Values from experiment

compound	unit cell volume (lab-measured) [Å³]
LiCaAlF6 (LiCaAlF6 type, P-31c, Z = 2)	208
TiCr2 (face-centred cubic, low-temperature form, Fd-3m, Z = 8)	334
AgGaSe2 (I-42d, 16 atoms per cell)	390
Ca(MnSb)2 (P-3m1, 5 atoms per cell, single crystal, single-crystal XRD)	134
KAlSiO4 (P63, Z = 2, diffraction)	200
BeO (wurtzite, P63mc, 4 atoms per cell)	28
Fe4CoPB2 (alloy, I4/mcm, Z = 4, powder XRD)	308
CdS (sphalerite, F-43m, 8 atoms per cell)	195
MnCr2O4 (H1_1 (spinel type), Fd-3m, Z = 8, diffraction)	603
K2CuCl4(H2O)2 (H4_1, P42/mnm, Z = 2)	441
Ni2MnGa (L21, Fm-3m, Z = 4, polycrystal, 298 K, X-ray diffraction)	195
LiF (cubic, Fm-3m, 8 atoms per cell, 298 K, asymmetric X-ray film method)	65
CrO2 (rutile, P42/mnm, Z = 2)	57
BaO (Fm-3m, Z = 4, 298 K, stoichiometric, X-ray back-reflection camera)	170
Zr3Hg (Pm-3n, 8 atoms per cell, diffraction)	172
Th3N4 (Al4C3 type, R-3m, hexagonal axes, 21 atoms per cell, 298 K, X-ray powder diffraction)	355
ZnGeAs2 (chalcopyrite, I-42d, 16 atoms per cell, 298 K)	359
CaMn7O12 (R-3, hexagonal axes, Z = 3, 250 K, diffraction)	600
SrMnO3 (α, hexagonal four-layer, P63/mmc, 20 atoms per cell, single crystal, X-ray diffraction)	234
BaPd2Sb2 (ThCr2Si2 type, I4/mmm, 10 atoms per cell)	240
K4CdCl6 (R-3c, hexagonal axes, 66 atoms per cell, diffraction)	1860
RuB (WC type, P-6m2, Z = 1)	20
Sr2Ga2S5 (Pbca, Z = 8, diffraction)	1680
H15C6N (Pca21, 88 atoms per cell, 150 K, diffraction)	696